Q: What does r²SCAN give for CaCr2O4 (Pmma)?
A: The B0 is 139 GPa.
In the lab, CaCr2O4 (Pnma) shows a bulk modulus of 183 GPa (295 K, synchrotron X-ray diffraction to 16.2 GPa).

Q: What does MS2 give for chalcopyrite CdSiP₂?
A: The formation energy per atom is -0.20 eV per atom.
In experiments on it, the formation enthalpy is -108.8 kJ/mol.

Q: What does r²SCAN give for DyCr₄Al₈ (I4/mmm, tetragonal) (remark: without LO-TO splitting)?
A: The top zone-centre optical mode is 394 cm⁻¹.

Task: estimate the r²SCAN result for a (213̄1)-oriented Sc₂Cu₁₇ surface (R3̄m, rhombohedral).
Answer: surface formation energy 1.60 J/m^2

Q: What does PBEsol give for ZrVW (Imma, orthorhombic)?
A: The average DOS within approximately ±0.2 eV of the Fermi level is 1.168 states/eV per atom.

Q: What does r2SCAN+rVV10 with HSE06 band edges give for I4/mmm Ba3In2O6(001) on P4/nmm BaZrN2(001)?
A: The band offset VBM(Ba₃In₂O₆) − VBM(BaZrN₂) is -1.70 eV and the band offset CBM(Ba₃In₂O₆) − CBM(BaZrN₂) is -1.57 eV.

Q: What does r2SCAN with HSE06 band edges give for S on Zn's site in Zn5Se4S (R3m) (site 3a at 0 0 0.6)?
A: The number of singly occupied orbitals in the +2 charge state is 0.00, the number of singly occupied orbitals in the +1 charge state is 1, the number of singly occupied orbitals in the 0 charge state is 0.00, the number of singly occupied orbitals in the -1 charge state is 1 and the number of singly occupied orbitals in the -2 charge state is 0.00.

Q: What does r2SCAN+rVV10 with HSE06 band edges give for a P monovacancy (V_P) in BaCaMgSbP (Cmc2₁, orthorhombic) (in the growth that favours it most)?
A: The defect formation enthalpy with the Fermi energy at midgap is 0.84 eV.

Q: What does r2SCAN+rVV10 give for Li₃P₁₁ (R3, rhombohedral)?
A: The magnetic moment per atom is 0.00 μB/atom.

Task: estimate the r²SCAN result for Ti₄NbN₅ (C2/m, monoclinic).
Answer: ħω_p (intraband, unscreened) 6.81 eV, minimum unscreened plasma energy over polarizations 6.13 eV, lowest-energy plasmon 2.98 eV, width Δ(ħω) of the transparency band above the plasmon 0.00 eV, Q_LSP (−ε′/ε″) at 633 nm 3.8 and solar absorptivity of the opaque material 20 %

Q: What does HSE06 give for ThZrO₄ (C2/c, monoclinic)?
A: The computed smallest direct gap is 6.16 eV and the computed band gap in the presence of spin-orbit coupling is 5.95 eV.

Task: estimate the HSE06 result for interstitial Sb (Sbᵢ) in tetradymite-type Sb₂Te₂Se (remark: further charges may be stable).
Answer: (3+/2+) level relative to the valence band maximum 0.35 eV, (3+/2+) level's depth below the conduction band minimum 0.00 eV, (2+/1+) level relative to the valence band maximum 0.35 eV, (2+/1+) level's depth below the conduction band minimum 0.00 eV, (1+/0) level relative to the valence band maximum 0.35 eV and donor ionization energy (1+/0) 0.00 eV

Q: What does PBEsol give for AuCuIn4 (I422)?
A: The lowest zone-center optical phonon frequency (negative if imaginary) is 56.46 cm⁻¹, the ρab (phonon-limited, 300 K) is 10.06 uOhm cm, the c-axis resistivity due to electron-phonon scattering at 300 K is 9.203 uOhm cm, the electron-phonon coupling constant λ is 0.528 and the electron mean free path λ (300 K) is 10.39 nm.

Q: What does r2SCAN+U give for a (100)-oriented In₂TiO₃ surface (Pnma, orthorhombic) (terminated by O over O and In)?
A: The computed surface bandgap Eg is 1.30 eV.

Q: What does r2SCAN+rVV10 give for tetragonal Ba₂OTe(001)/cubic CdSe(110)?
A: The separation work is 0.356 J/m^2, the d_min (film–substrate) is 2.89 angstrom and the interfacial dipole energy is -1.53 eV.

Task: estimate the r2SCAN+rVV10 and r2SCAN result for TlCdCl3 (Pnma).
Answer: main Raman peak position 240 cm⁻¹, percent of the area under the Raman spectrum due to the strongest band 23, Raman scattering efficiency of the most intense mode 140 ×10⁻⁹ per cm per sr, sum of the scattering efficiencies of all Raman lines 600 ×10⁻⁹ per cm per sr and isotropic average of the electronic dielectric tensor 3.93